1. Au2CuAg5 (I4/mmm): MACE-MPA-0 (machine-learned potential) shear modulus (VRH average) 29.00 GPa, Hill Young's modulus E_H 79.11 GPa, maximum zone-centre phonon frequency ω_max of the modelled cell 164.9 cm⁻¹, mixing enthalpy with respect to Pm-3m AuCu3 and Pm-3m AuAg3 36.85 meV atom⁻¹, Hill-averaged Poisson ratio 0.364, isotropic aggregate V_P 3.369 km/s
2. Mg2CdTeSe2 (P21): PET-OMAD-S (machine-learned potential) shear modulus (VRH average) 12.63 GPa, Hill Young's modulus E_H 34.46 GPa, maximum zone-centre phonon frequency ω_max of the modelled cell 278.0 cm⁻¹, mixing enthalpy with respect to Cmc21 Mg2CdTe3 and Cmc21 Mg2CdSe3 10.34 meV atom⁻¹, Hill-averaged Poisson ratio 0.364, isotropic aggregate V_P 3.720 km/s
3. Tm2PdPtBi2 (P-4m2): PET-OMat-S (machine-learned potential) shear modulus (VRH average) 41.38 GPa, Hill Young's modulus E_H 106.7 GPa, single-crystal elastic constant C11 142.1 GPa, single-crystal elastic constant C12 51.64 GPa, single-crystal elastic constant C13 60.60 GPa, single-crystal elastic constant C33 131.9 GPa
4. YBO2S (Cmc21): SevenNet-l3i5 (machine-learned potential) shear modulus (VRH average) 19.07 GPa, Hill Young's modulus E_H 51.57 GPa, maximum zone-centre phonon frequency ω_max of the modelled cell 1453 cm⁻¹, Hill-averaged Poisson ratio 0.352, isotropic aggregate V_P 5.387 km/s, transverse acoustic velocity v_T in polycrystalline form 2.572 km/s
5. Cd4Se3O (P-43m): PET-OMat-S (machine-learned potential) shear modulus (VRH average) 13.61 GPa, Hill Young's modulus E_H 37.56 GPa, maximum zone-centre phonon frequency ω_max of the modelled cell 323.4 cm⁻¹, mixing enthalpy with respect to F-43m CdSe and F-43m CdO 62.21 meV atom⁻¹, Hill-averaged Poisson ratio 0.380, isotropic aggregate V_P 3.547 km/s
6. Sn5S2Te3 (R-3m): PET-OMAD-S (machine-learned potential) shear modulus (VRH average) 21.36 GPa, Hill Young's modulus E_H 56.05 GPa, single-crystal elastic constant C11 80.05 GPa, single-crystal elastic constant C12 28.79 GPa, single-crystal elastic constant C13 43.46 GPa, single-crystal elastic constant C33 56.95 GPa
7. CsRbMgH4 (Cmcm): PET-OMat-S (machine-learned potential) shear modulus (VRH average) 15.21 GPa, Hill Young's modulus E_H 35.17 GPa, Hill-averaged Poisson ratio 0.156, isotropic aggregate V_P 3.492 km/s, transverse acoustic velocity v_T in polycrystalline form 2.229 km/s, θ_D from elastic constants 272.7 K
8. K2Cd2STe2 (C2/m): PET-OMAD-S (machine-learned potential) shear modulus (VRH average) 6.81 GPa, Hill Young's modulus E_H 18.19 GPa, Hill-averaged Poisson ratio 0.336, isotropic aggregate V_P 2.530 km/s, transverse acoustic velocity v_T in polycrystalline form 1.257 km/s, θ_D from elastic constants 131.6 K
9. BaZnTiSe4 (P4/nbm): SevenNet-0 (machine-learned potential) shear modulus (VRH average) 9.77 GPa, Hill Young's modulus E_H 25.38 GPa, single-crystal elastic constant C11 33.61 GPa, single-crystal elastic constant C12 13.91 GPa, single-crystal elastic constant C13 12.17 GPa, single-crystal elastic constant C33 46.54 GPa
10. Co8Li3ZnGe4 (I4/mmm): MACE-MPA-0 (machine-learned potential) shear modulus (VRH average) 64.74 GPa, Hill Young's modulus E_H 164.0 GPa, single-crystal elastic constant C11 184.2 GPa, single-crystal elastic constant C12 118.8 GPa, single-crystal elastic constant C13 78.06 GPa, single-crystal elastic constant C33 154.3 GPa
11. CdHg2Zn2Te5 (I-4m2): PBEsol shear modulus (VRH average) 17.10 GPa, Hill Young's modulus E_H 45.51 GPa, single-crystal elastic constant C11 71.86 GPa, single-crystal elastic constant C12 24.34 GPa, single-crystal elastic constant C13 37.95 GPa
12. Na2LaBiSe4 (P2/m): PET-MAD-S 1.6 (machine-learned potential) shear modulus (VRH average) 22.26 GPa, Hill Young's modulus E_H 55.09 GPa, Hill-averaged Poisson ratio 0.237, isotropic aggregate V_P 3.488 km/s, transverse acoustic velocity v_T in polycrystalline form 2.047 km/s, θ_D from elastic constants 223.2 K
13. Ba2GeSe4 (Ama2): PBEsol shear modulus (VRH average) 12.57 GPa, Hill Young's modulus E_H 32.84 GPa, Hill-averaged Poisson ratio 0.306, isotropic aggregate V_P 2.993 km/s, transverse acoustic velocity v_T in polycrystalline form 1.583 km/s
14. YPS (Pnma): PBEsol shear modulus (VRH average) 66.52 GPa, Hill Young's modulus E_H 162.2 GPa, Hill-averaged Poisson ratio 0.219, isotropic aggregate V_P 6.444 km/s, transverse acoustic velocity v_T in polycrystalline form 3.864 km/s, θ_D from elastic constants 478.0 K
15. Ba2Ag2Zn4GaPb (C2): PET-MAD-S 1.6 (machine-learned potential) shear modulus (VRH average) 18.19 GPa, Hill Young's modulus E_H 48.01 GPa, maximum zone-centre phonon frequency ω_max of the modelled cell 181.8 cm⁻¹, Hill-averaged Poisson ratio 0.320, isotropic aggregate V_P 3.105 km/s, transverse acoustic velocity v_T in polycrystalline form 1.598 km/s
16. In5Ga3Bi8 (C2/m): PBEsol shear modulus (VRH average) 13.44 GPa, Hill Young's modulus E_H 37.08 GPa, Hill-averaged Poisson ratio 0.380, isotropic aggregate V_P 2.767 km/s, transverse acoustic velocity v_T in polycrystalline form 1.218 km/s, θ_D from elastic constants 134.6 K
17. PbTl2Se2O8 (R-3m): r²SCAN shear modulus (VRH average) 11.35 GPa, Hill Young's modulus E_H 30.91 GPa, single-crystal elastic constant C11 55.08 GPa, single-crystal elastic constant C12 38.76 GPa, single-crystal elastic constant C13 24.42 GPa
18. Pt4AgTi5 (Pmmm): EAM (force field) shear modulus (VRH average) 33.06 GPa, Hill Young's modulus E_H 91.82 GPa, maximum zone-centre phonon frequency ω_max of the modelled cell 278.4 cm⁻¹, Hill-averaged Poisson ratio 0.389, isotropic aggregate V_P 3.990 km/s, transverse acoustic velocity v_T in polycrystalline form 1.704 km/s
19. Sr2BaPbTe4 (P2/m): PET-OMAD-S (machine-learned potential) shear modulus (VRH average) 18.68 GPa, Hill Young's modulus E_H 47.70 GPa, Hill-averaged Poisson ratio 0.277, isotropic aggregate V_P 3.240 km/s, transverse acoustic velocity v_T in polycrystalline form 1.800 km/s, θ_D from elastic constants 179.0 K
20. Ta4Pt3 (P6/mmm): MACE-MPA-0 (machine-learned potential) shear modulus (VRH average) 96.64 GPa, Hill Young's modulus E_H 257.8 GPa, single-crystal elastic constant C11 443.5 GPa, single-crystal elastic constant C12 200.1 GPa, single-crystal elastic constant C13 143.2 GPa, single-crystal elastic constant C33 466.1 GPa
21. Ti2Al5Ag (Amm2): EAM (force field) shear modulus (VRH average) 21.68 GPa, Hill Young's modulus E_H 59.44 GPa, maximum zone-centre phonon frequency ω_max of the modelled cell 283.3 cm⁻¹, mixing enthalpy with respect to P63/mmc TiAg3 and P63/mmc TiAl3 -15.57 meV atom⁻¹, Hill-averaged Poisson ratio 0.370, isotropic aggregate V_P 5.109 km/s
22. VMoSi3Ge (Cm): PET-OMat-S (machine-learned potential) shear modulus (VRH average) 137.2 GPa, Hill Young's modulus E_H 325.3 GPa, maximum zone-centre phonon frequency ω_max of the modelled cell 383.4 cm⁻¹, mixing enthalpy with respect to C2/m VMoSi4 and C2/m VMoGe4 21.53 meV atom⁻¹, Hill-averaged Poisson ratio 0.185, isotropic aggregate V_P 7.606 km/s
23. TaCu (P21/m): PET-OMat-S (machine-learned potential) shear modulus (VRH average) 48.81 GPa, Hill Young's modulus E_H 133.9 GPa, Hill-averaged Poisson ratio 0.371, isotropic aggregate V_P 4.212 km/s, transverse acoustic velocity v_T in polycrystalline form 1.906 km/s, θ_D from elastic constants 258.8 K
24. AgInTe2 (P-4m2): r²SCAN shear modulus (VRH average) 14.11 GPa, Hill Young's modulus E_H 38.08 GPa, total-energy difference E − E_I-42d 10.92 meV atom⁻¹, Hill-averaged Poisson ratio 0.349, isotropic aggregate V_P 3.232 km/s; vs experimental value: AgInTe2 (diamond-like, I-42d): longitudinal speed of sound = 3.159 km/s (ceramic, ultrasonic resonance interference)